Simulation summary

We ran r²SCAN on Mg3NiPd2 (P4/mmm) and found that its V/N is 15.1 Å^3/atom.
We ran r²SCAN on tetragonal Ba3SrTi4O12 (barium strontium titanium oxide) (I4mm) and found that its V/N is 12.7 Å^3/atom.
We ran r²SCAN on orthorhombic intermetallic Y5ZrIr6 (Cmmm) and found that its V/N is 19.6 Å^3/atom.
We ran r²SCAN on Co2NiSn (P4/mmm) and found that its V/N is 13.0 Å^3/atom.
We ran r2SCAN+U on SrCu2O2 (I41/amd) and found that its V/N is 14.5 Å^3/atom.
When C13H14N2O3 (P21) is calculated with r2SCAN+rVV10, the V/N is 9.4 Å^3/atom.
We ran HSE06 on trigonal YTlGeI6 (P312) and found that its V/N is 44.8 Å^3/atom.
We ran r2SCAN+rVV10 on monoclinic AgCdInS3 (silver cadmium indium sulfide) (Cm) and found that its V/N is 24.5 Å^3/atom.
We ran r2SCAN+rVV10 on tetragonal CaCdGe2As4 (I-4) and found that its V/N is 25.9 Å^3/atom.
We ran GGA-PBEsol on trigonal CsCdCoH6 (cesium cadmium cobalt hydride) (P312) (at 3 GPa) and found that its V/N is 12.3 Å^3/atom.
When tetragonal Co6ZnGe (cobalt zinc germanide) (P4/mmm) (spins ferromagnetic) is calculated with GGA-PBEsol, the V/N is 11.0 Å^3/atom.
We ran r²SCAN on orthorhombic Ba2Si2O5(OH)2·H2O (Fdd2) and found that its V/N is 13.0 Å^3/atom.
We ran HSE06 on tetragonal Ag2GaBSe4 (I-4) and found that its V/N is 22.1 Å^3/atom.
We ran r²SCAN on Cu2Cr3SbS8 (R-3m) and found that its V/N is 18.0 Å^3/atom.
When rhombohedral Na2ScReO6 (sodium scandium rhenium oxide) (R-3) is calculated with r²SCAN, the V/N is 11.7 Å^3/atom.
We ran LAK on Rb2CO3 (P21/c) and found that its V/N is 17.5 Å^3/atom. In the lab, it shows a volume of 17.98 Å³/atom (diffraction).
When tetragonal intermetallic Y3Ru2In (P4/mmm) (-2% biaxial strain in the (110) plane) is calculated with BEEF-vdW, the V/N is 21.9 Å^3/atom.
We ran r2SCAN+rVV10 on triclinic C14H4Te12 (P-1) (at 1.5 GPa) and found that its V/N is 19.1 Å^3/atom.
We ran r²SCAN on rhombohedral Ra3Y4O9 (radium yttrium oxide) (R32) and found that its V/N is 17.5 Å^3/atom.
When orthorhombic intermetallic Mo4Ir2PtAg (Pmm2) is calculated with SevenNet-0 (machine-learned potential), the V/N is 15.5 Å^3/atom.
When Cs2HfO3 (Cmce) is calculated with r2SCAN+rVV10, the V/N is 23.9 Å^3/atom.
When B3P2Sb (P3m1) (+0.5% biaxial strain in the (0001) plane) is calculated with GGA-PBEsol, the V/N is 13.7 Å^3/atom.
When orthorhombic Fe3B4 (iron boride) (Immm) is calculated with r²SCAN, the V/N is 7.7 Å^3/atom.
When orthorhombic La2OS2 (Ibam) is calculated with MACE-MPA-0 (machine-learned potential), the V/N is 22.5 Å^3/atom.